Within r2SCAN+rVV10, AgCd₃GaS₅ in P1 is found to have a shear modulus μ of 17 GPa and an elastic modulus of 47 GPa.
ordered LaSb₀.₈P₀.₂ in I4/mmm was studied in r2SCAN+rVV10, where its shear modulus μ equals 35.3 GPa, its elastic modulus equals 88.4 GPa, its transverse contraction ratio equals 0.25, its density equals 6.02 g cm⁻³, its bulk modulus equals 59.7 GPa and its universal elastic anisotropy index equals 1.3.
KCr₃S₅ in C2/m was studied in r2SCAN, where its shear modulus μ equals 37.7 GPa, its elastic modulus equals 93.0 GPa, its transverse contraction ratio equals 0.23, its density equals 3.42 g cm⁻³, its bulk modulus equals 55.3 GPa and its universal elastic anisotropy index equals 0.50.
Dy3CuSiSe7 in P63 was studied in r2SCAN, where its shear modulus μ equals 29.7 GPa, its elastic modulus equals 76.7 GPa, its transverse contraction ratio equals 0.29, its density equals 6.82 g cm⁻³, its bulk modulus equals 59.4 GPa and its universal elastic anisotropy index equals 0.69. In the lab, it shows a density of 6.689 g/cm³ (hexagonal, calculated from X-ray cell).
Within r2SCAN+rVV10, Sr2PtZn in R3m is found to have a shear modulus μ of 11.1 GPa, an elastic modulus of 29.5 GPa, a transverse contraction ratio of 0.33, a density of 5.57 g cm⁻³, a bulk modulus of 25.8 GPa and a universal elastic anisotropy index of 2.1.
Within r2SCAN+rVV10, Ba₄SiAs₄ in P-43n is found to have a shear modulus μ of 22.2 GPa, an elastic modulus of 56.5 GPa, a transverse contraction ratio of 0.27, a density of 4.92 g cm⁻³, a bulk modulus of 41.8 GPa and a universal elastic anisotropy index of 0.49.
Within r2SCAN, Hf4NiSi in P4/mcc is found to have a shear modulus μ of 53 GPa and an elastic modulus of 140 GPa.
Within r2SCAN, ScRhGe in Pnma is found to have a shear modulus μ of 66.5 GPa, an elastic modulus of 173 GPa, a transverse contraction ratio of 0.30, a density of 7.34 g cm⁻³, a bulk modulus of 145 GPa and a universal elastic anisotropy index of 0.23.
Within r2SCAN+rVV10, γ-GeTe in Pnma is found to have a shear modulus μ of 32 GPa and an elastic modulus of 70 GPa. Measurements on GeTe (R3m) find a shear modulus of 23.4 GPa (ultrasonic pulse-echo time of flight). Measurements on GeTe (rhombohedral, R3m) find a Young's modulus of 58.5 GPa (ceramic, 300 K, derived from ultrasonic sound velocities).
Within r2SCAN, BiMg₂AlO₆ in R3 is found to have a shear modulus μ of 98.9 GPa, an elastic modulus of 249 GPa, a transverse contraction ratio of 0.26, a density of 5.97 g cm⁻³, a bulk modulus of 172 GPa and a universal elastic anisotropy index of 0.13.
AgCuHgSiS4 in I-4 was studied in r2SCAN, where its shear modulus μ equals 22.3 GPa, its elastic modulus equals 60.6 GPa, its transverse contraction ratio equals 0.36, its density equals 5.30 g cm⁻³, its bulk modulus equals 71.5 GPa and its universal elastic anisotropy index equals 0.67.
Ho₃Rh₂In₄ in P-6 was studied in r2SCAN+rVV10, where its shear modulus μ equals 37 GPa and its elastic modulus equals 98 GPa.
lead bismuth oxybromide in I4mm was studied in r2SCAN, where its shear modulus μ equals 27 GPa and its elastic modulus equals 68 GPa.
Within r2SCAN+U, NaCa₃CeV₃O₁₃ in P1 is found to have a shear modulus μ of 35 GPa and an elastic modulus of 90 GPa.
Within r2SCAN, MnGaB in Cmcm is found to have a shear modulus μ of 78 GPa and an elastic modulus of 192 GPa.
Hf3InN in Cmcm was studied in r2SCAN, where its shear modulus μ equals 85 GPa and its elastic modulus equals 213 GPa.